Compound, Space group, System, lab value, Method, Remark, Result
Cd2Re2O7, "Fd-3m, No. 227", -, -, revPBE+D3, -, magnetic moment 0.00 μ_B/atom
In2SiO3, "P1, No. 1", non-spin-polarized, -, r²SCAN, -, volumetric mass density 4.97 g/cm^3; cohesive energy 4.97 eV/atom; D(E_F) 0.099 per eV per atom
Ga3B2SbN3As3, "P31m, No. 157", pressure: 1.5 GPa, -, GGA-PBEsol, -, V/N 14.5 Å³/atom
Y3Co(010), "Pnma, No. 62", "Y-terminated, with YCo beneath", -, r²SCAN, -, outward relaxation of surface Y atoms relative to the slab center -0.20 Å
MnRh2Se4, "Fd-3m, No. 227", -, -, r²SCAN, -, compression modulus 87 GPa
K3Fe2Se4, "Pnma, No. 62", -, -, r2SCAN+rVV10, without LO-TO splitting, highest Γ-point phonon frequency 288 1/cm
Rb3Pb2PuS6, "C2/m, No. 12", -, -, r2SCAN+rVV10, -, enthalpy of formation -1.25 eV/atom
RbDyO2, R-3m, "Rb on Dy's site, in the growth that favours it most", -, r2SCAN with HSE06 band edges, further charges may be stable, formation energy in the -1 charge state with the Fermi level at the valence band maximum 3.91 eV; formation energy in the -2 charge state with the Fermi level at the valence band maximum 5.58 eV
Na2PuSnS4, P2/m, -, -, r²SCAN, -, Pu 6d partial density of states at the Fermi level per eV per Pu atom 0.19; Pu 5f partial density of states at the Fermi level per eV per Pu atom 0.42; Sn 5s partial density of states at the Fermi level per eV per Sn atom 0.64; Sn 5p partial density of states at the Fermi level per eV per Sn atom 0.021; S 3p partial density of states at the Fermi level per eV per S atom 0.25
Cs2KTiF6, "Fm-3m, No. 225", -, volume = 18.93 Å³/atom (diffraction), GGA-PBEsol, -, V/N 18.5 Å³/atom
Ga2Se2S, "Cc, No. 9", p-type conduction, -, HSE06+SOC, -, maximum power factor divided by relaxation time at room temperature 8.9 ×10¹⁰ W/(m K² s); maximum power factor divided by relaxation time at 600 K 21 ×10¹⁰ W/(m K² s); maximum power factor divided by relaxation time at 900 K 29 ×10¹⁰ W/(m K² s)
Ag3SbSe4, I-42m, -, -, r2SCAN+rVV10, "has imaginary modes; may be too low, without LO-TO splitting", maximum phonon frequency 237 1/cm
NbWSe2Te2, "P3m1, No. 156", "vanadium at the Nb position (next to 3 Se and 3 Te), V doping level: 25%", -, GGA-PBEsol, -, average DOS within approximately ±0.4 eV of the Fermi level 0.432 states/eV per atom; near-E_F spin polarization -2.21 %; maximum spin magnetic moment on a single atom 1.112 Bohr magnetons
BaGeB2S6, "P1, No. 1", -, -, r²SCAN, -, max. polar LO freq. 710 1/cm
TiAlB4, "Immm, No. 71", -, -, r²SCAN, -, absolute value of eQV_zz/h at the aluminum nucleus 4.51 MHz; highest NQR transition frequency for Al 1.25 MHz; principal component of the electric field gradient at the boron site 0.97 ×10²¹ V/m²; EFG asymmetry parameter η at the B site 0.23; absolute value of eQV_zz/h at the boron nucleus 0.953 MHz; highest NQR transition frequency for B 0.481 MHz
TlCo2SbCl8, C2/m, -, -, r2SCAN+U+rVV10, -, energy above the convex hull 101 meV/atom; volumetric mass density 3.65 g/cm^3; energy of formation including the spin-orbit interaction -0.949 eV/atom